First-principles data

a study of an altermagnet's splitting in HSE06 (with r2SCAN's k-mesh correction) run on B2Mn2NiO6 (space group P21212, #18) (remark: from a coarse k-mesh) finished: average altermagnetic splitting ⟨ΔE⟩ from HSE06 = 0.070 eV
r2SCAN with the coupling to phonons run on HMgPd (space group P4/mmm, #123) finished: Sommerfeld constant γ from r2SCAN = 1.98 mJ/(mol K²)
r2SCAN+rVV10 run on BaCsSb (space group Pnma, #62) finished: density = 4.59 g cm⁻³, decomposition energy ΔEd (compound minus competing phases) = -42 meV atom⁻¹, cohesive energy of the solid = 2.95 eV atom⁻¹
r2SCAN+U run on CrKO6U (space group P21/c, #14) finished: formation enthalpy = -2.60 eV atom⁻¹
r2SCAN+U run on tetragonal CrF3K finished: density = 3.35 g cm⁻³, decomposition energy ΔEd (compound minus competing phases) = 42 meV atom⁻¹
r2SCAN meta-GGA run on PdSn (space group P63/mmc, #194) finished: density = 9.29 g cm⁻³, decomposition energy ΔEd (compound minus competing phases) = 18 meV atom⁻¹, cohesive energy of the solid = 4.17 eV atom⁻¹, DOS at EF = 0.45 per eV per atom
HSE06@PBE run on ordered Mg0.5Zn0.5Se (space group P3m1, #156), (11-20) slab, 6.1-Å-thick slab finished: surface ionization potential (IP) = 6.61 eV
r2SCAN meta-GGA run on Cu3InPtTm (space group P63/mmc, #194) (remark: 4f moments left out) finished: net spin moment = 0.00 μ_B/atom
DFT (PBEsol) run on CsCl-type MgPd finished: atomic volume = 15.5 Å^3/atom [observed: volume = 15.78 Å³/atom (diffraction)]
rSCAN run on Li (space group Im-3m, #229) finished: DOS near EF (about ±0.2 eV) = 0.444 states/eV per atom, Fermi velocity averaged over the Fermi surface = 9.181 10⁵ m/s
r2SCAN+U run on IrMnNa2O6 (space group C2/m, #12) finished: maximum local magnetic moment = 2.57 Bohr magnetons, magnetization = 0.00 T, Fermi-level spin polarization magnitude = 0.0 %, E(lowest non-FM order) − E(FM) = -14 meV per magnetic atom
HSE06 hybrid DFT run on TlF3 (space group Fd-3m) finished: calculated direct gap Eg^dir = 3.50 eV
rev-vdW-DF2 run on B2PSb (space group R3m), +2% biaxial strain in the (0001) plane finished: lowest Γ-point phonon frequency excluding acoustic modes (imaginary reported as negative) = 149.5 1/cm
r2SCAN meta-GGA run on Co2S4Zn (space group Fd-3m, #227) finished: atomic volume = 15.7 Å^3/atom
MACE-MPA-0 (machine-learned potential) run on HfSiW (space group I4mm, #107) finished: lowest Γ-point phonon frequency excluding acoustic modes (imaginary reported as negative) = 81.74 1/cm
DFT (PBEsol) run on antiperovskite Sc3BIn (space group Pm-3m) finished: ν (Hill average) = 0.219, speed of sound (longitudinal, polycrystalline) = 6.048 km/s, transverse elastic wave velocity in the polycrystal = 3.628 km/s, ΘD (elastic) = 440.6 K
vdW-DF-cx run on RhTeCl (space group Pmmn) finished: formation enthalpy = -0.53 eV atom⁻¹
a learned potential, which relaxed it where DFT didn't run on MgSbScTe (space group P3m1, #156) finished: equilibrium volume predicted by a machine-learned interatomic potential = 25.65 Å^3/atom, formation energy after relaxation with a machine-learned potential only = -1.003 eV atom⁻¹, energy above hull (E_hull) from relaxation with only a machine learning interatomic potential = 64 meV atom⁻¹
HSE06 hybrid DFT run on MoO3·2H2O (space group P21) finished: calculated direct gap Eg^dir = 3.58 eV
DFT (PBEsol) run on B20 CoSi (remark: without LO-TO splitting) finished: highest phonon wavenumber at q = 0 (without LO–TO splitting) = 441 1/cm [observed: highest zone-centre phonon = 423.4 cm⁻¹ (B20 cubic, single crystal, 40 K, inelastic neutron scattering)]
DFT (PBE) run on Cs6RbSbTe (space group P-6, #174) finished: formation enthalpy = -0.47 eV atom⁻¹
DFT (PBE) run on BaNiSb2 (space group Cccm, #66) finished: density = 6.41 g cm⁻³, decomposition energy ΔEd (compound minus competing phases) = 66 meV atom⁻¹, cohesive energy of the solid = 3.59 eV atom⁻¹, DOS at EF = 0.58 per eV per atom
r2SCAN meta-GGA run on LuReSi (space group Pnma) finished: solar-weighted absorptance of a planar surface = 48 %, −Re(ε)/Im(ε) at a wavelength of 633 nm = 0.00, 633 nm reflectivity = 50 %, visible light transmittance of a film 10 nm thick = 21 %
PBE+SOC run on NaSr (space group Pm-3m, #221) finished: formation enthalpy = -0.02 eV atom⁻¹
r2SCAN+rVV10 run on Cl4NbOTl (space group C2, #5) finished: vertical energy spacing from the valence band edge to the next band below = 0.80 eV, minimum CB to CB+1 separation ΔE_min around the CBM = 1.90 eV, closest approach in energy of the top valence band to the next lower band around the VBM = 0.71 eV, average in-plane me* = 0.91 m0
r2SCAN meta-GGA run on Ba5O15Ta4 (space group P-3m1, #164) (remark: without LO-TO splitting) finished: highest phonon wavenumber at q = 0 (without LO–TO splitting) = 863 1/cm
an independent-particle absorption spectrum (r2SCAN+rVV10, shifted to HSE06's gap) run on RbLiPb2Te3 (space group R3m), gap: HSE06, wavelength: 589, thickness: 500 (remark: on HSE06's gap) finished: α at λ = 589 nm = 6.32 per μm, maximum theoretical power conversion efficiency (PCE) of a solar absorber layer 500 nm thick = 21.8 %, refractive index n (λ = 589 nm) = 4.02, birefringence Δn at 589 nm = 0.403
anisotropic Eliashberg theory in r2SCAN run on Ir2Si2Y (space group I4/mmm, #139) finished: Tc (anisotropic Eliashberg, r2SCAN) = 0.1 K [observed: Ir2Si2Y (P4/nmm): superconducting temperature = 2.52 K (by heat capacity, on a polycrystal)]
DFT (PBEsol) run on As3AuCa3Pt2 (space group P-6m2, #187) finished: net spin moment = 0.00 μ_B/atom
HSEsol run on Ba3Bi2O12Si3 (space group P21/m, #11) finished: net spin moment = 0.00 μ_B/atom
optB88-vdW run on antifluorite Na2Te finished: lowest Γ-point phonon frequency excluding acoustic modes (imaginary reported as negative) = 141.4 1/cm
r2SCAN, for the best-conducting or the mean polarisation run on IrTe2 (space group C2/m, #12) finished: energy of the first plasmon for the polarisation of highest conductivity or averaged over polarisations = 20.26 eV